Simulation summary

Ga<sub>8</sub>MgK<sub>3</sub> in I-4m2
functional: DFT-PBEsol
E<sub>f</sub>: -0.11 eV atom⁻¹

orthorhombic perovskite VNaF<sub>3</sub>
functional: r2SCAN+U
E<sub>f</sub>: -3.01 eV atom⁻¹

Ag<sub>3</sub>K<sub>3</sub>Sb<sub>2</sub> in R-3m
functional: DFT-HSE06
E<sub>f</sub>: -0.41 eV atom⁻¹

NiCoSi<sub>4</sub> in R-3m
functional: DFT (LDA)
E<sub>f</sub>: -0.58 eV atom⁻¹

Fe<sub>2</sub>YGe<sub>2</sub> in I4/mmm
functional: DFT-PBEsol
E<sub>f</sub>: -0.53 eV atom⁻¹

Na<sub>3</sub>AsS<sub>3</sub> in Pm-3m
functional: r2SCAN+rVV10
E<sub>f</sub>: -0.76 eV atom⁻¹

Ca2MgGe2O7 in P-421m
functional: DFT-r2SCAN
E<sub>f</sub>: -2.57 eV atom⁻¹

Ti6IrPb in Pm-3
functional: DFT-r2SCAN
E<sub>f</sub>: -0.35 eV atom⁻¹

ReSi in P2<sub>1</sub>3
functional: DFT-r2SCAN
E<sub>f</sub>: -0.29 eV atom⁻¹
observed: formation enthalpy -52.7 kJ/mol (298 K)

Hg2As3Cl in C2/c
functional: r2SCAN+rVV10
E<sub>f</sub>: -0.28 eV atom⁻¹

rock-salt SiC in Fm-3m
functional: DFT-PBEsol
E<sub>f</sub>: 0.38 eV atom⁻¹
observed: SiC (phase not stated): formation enthalpy -0.347 eV/atom (298 K)

Lu<sub>6</sub>SbTe<sub>5</sub> in P-3m1
functional: r2SCAN+rVV10
E<sub>f</sub>: -1.27 eV atom⁻¹

Al<sub>3</sub>BS<sub>6</sub> in P1
functional: DFT-HSE06
E<sub>f</sub>: -0.97 eV atom⁻¹

Ir<sub>3</sub>Te<sub>4</sub>Se<sub>2</sub> in P-1
functional: DFT-r2SCAN
E<sub>f</sub>: -0.33 eV atom⁻¹

Mg5Pd8Pt11 in P4/mmm
functional: DFT-r2SCAN
E<sub>f</sub>: -0.48 eV atom⁻¹

Ni<sub>9</sub>TiZr<sub>2</sub> in R-3m
functional: DFT-r2SCAN
E<sub>f</sub>: -0.43 eV atom⁻¹

Si8BAs in P1
functional: DFT-r2SCAN
E<sub>f</sub>: 0.01 eV atom⁻¹

Gd<sub>2</sub>O<sub>2</sub>Se in P-3m1
functional: DFT-r2SCAN
E<sub>f</sub>: -3.34 eV atom⁻¹

NdThOs3Si3 in P4/nmm
functional: DFT-r2SCAN
E<sub>f</sub>: -0.74 eV atom⁻¹

Ta<sub>2</sub>SrO<sub>6</sub> in Pbcn
functional: r2SCAN+rVV10
E<sub>f</sub>: -3.30 eV atom⁻¹

CsTa3Te3 in P63/m
functional: r2SCAN+rVV10
E<sub>f</sub>: -0.48 eV atom⁻¹

PbCu2Sn3S8 in R-3m
functional: DFT-r2SCAN
E<sub>f</sub>: -0.49 eV atom⁻¹

BiPd3O4 in Pm-3n
functional: r2SCAN+rVV10
E<sub>f</sub>: -0.72 eV atom⁻¹

Hg<sub>2</sub>WO<sub>8</sub>Te<sub>2</sub> in C2/c
functional: DFT-HSE06
E<sub>f</sub>: -1.13 eV atom⁻¹

Hg<sub>3</sub>Cs<sub>2</sub>Po<sub>4</sub> in C222
functional: r2SCAN+rVV10
E<sub>f</sub>: -0.46 eV atom⁻¹

Ir<sub>3</sub>V in I4/mmm
functional: DFT-PBE
E<sub>f</sub>: -0.41 eV atom⁻¹

ZrFeF<sub>6</sub> in Immm
functional: r2SCAN+U
E<sub>f</sub>: -3.47 eV atom⁻¹

Mn<sub>2</sub>KO<sub>4</sub> in C2/m
functional: DFT-PBE
E<sub>f</sub>: -1.73 eV atom⁻¹

Ni<sub>5</sub>Hf<sub>4</sub>Tm in Cmmm
functional: DFT-r2SCAN
E<sub>f</sub>: -0.44 eV atom⁻¹

UC₂Te in C2/m
functional: DFT-r2SCAN
E<sub>f</sub>: -0.49 eV atom⁻¹

CuNaSi in P6<sub>3</sub>/mmc
functional: DFT-PBEsol
E<sub>f</sub>: 0.19 eV atom⁻¹

Mn<sub>2</sub>LiO<sub>4</sub> in P2/m
functional: r2SCAN+U
E<sub>f</sub>: -2.00 eV atom⁻¹
observed: Mn2LiO4 (Fd-3m): formation enthalpy -1381 kJ/mol (298 K)